Computed values

crystal & symmetry & observed & theory & result \\
\hline
tetragonal Y$_{5}$CoTe$_{4}$ & No. 87 & - & r2SCAN+rVV10 & effective mass of holes in the a–b plane 5.2 m0; effective hole mass along the crystallographic c axis 1.2 m0 \\
monoclinic CeCoPa$_{2}$O$_{8}$ & No. 10 & - & r2SCAN+U & m*$_{h}$,b 3.0 m0; hole effective mass at 2° from the c axis 14 m0 \\
AlCa$_{2}$S$_{5}$Sc & Cmc2$_{1}$ & - & r2SCAN meta-GGA & m$_{h}$* (∥ a) 1.5 m0; m*$_{h}$,b 1.6 m0; effective hole mass along the crystallographic c axis 2.0 m0 \\
rhombohedral KAg$_{2}$YF$_{6}$ & No. 146 & - & r2SCAN meta-GGA & effective mass of holes in the a–b plane 13 m0; effective hole mass along the crystallographic c axis 8.8 m0 \\
trigonal BaCrAsO$_{6}$ & No. 149 & - & r2SCAN+U & effective mass of holes in the a–b plane 4.7 m0; effective hole mass along the crystallographic c axis 6.9 m0 \\
orthorhombic Tl$_{2}$Cu$_{2}$TiTe$_{4}$ & No. 21 & - & r2SCAN+rVV10 & m*$_{h}$,b 0.53 m0; effective hole mass along the crystallographic c axis 1.2 m0; m$_{h}$* (∥ a) 1.3 m0 \\
monoclinic FrAsCl$_{6}$ & No. 15 & - & r2SCAN+rVV10 & hole effective mass along a direction 14° from [101] 1.9 m0; hole effective mass along a direction 15° from [10$\bar{1}$] 4.4 m0; m*$_{h}$,b 9.9 m0 \\
monoclinic Zn$_{2}$PdF$_{8}$ & No. 12 & - & r2SCAN meta-GGA & hole effective mass along a direction 4° from [10$\bar{1}$] 2.8 m0; m*$_{h}$,b 4.6 m0; hole effective mass at 20 degrees from the direction perpendicular to the ab plane 5.2 m0 \\
SrCrF5 & C2/c & - & r2SCAN+U & m$_{h}$* (∥ a) 16 m0; m*$_{h}$,b 25 m0 \\
Ba3Al3P5 & R-3c & - & r2SCAN+rVV10 & effective mass of holes in the a–b plane 1.6 m0; effective hole mass along the crystallographic c axis 2.4 m0 \\
triclinic Lu$_{3}$TaO$_{7}$ & No. 2 & - & r2SCAN meta-GGA & effective hole mass along a direction 19 degrees from the crystallographic b axis 1.2 m0; hole effective mass at 5° from the c axis 4.4 m0; hole effective mass at 15 degrees from the direction perpendicular to the bc plane 9.3 m0 \\
3R-MoSe$_{2}$ & - & MoSe2 (P63/mmc): hole mass 0.6 m_e (monolayer, 80 K, micro-ARPES); MoSe2 (phase not stated): hole mass 0.75 m_e (monolayer, spin-resolved, heavier of two spin-split valence bands) & r2SCAN+rVV10 & effective mass of holes in the a–b plane 0.85 m0; effective hole mass along the crystallographic c axis 1.1 m0 \\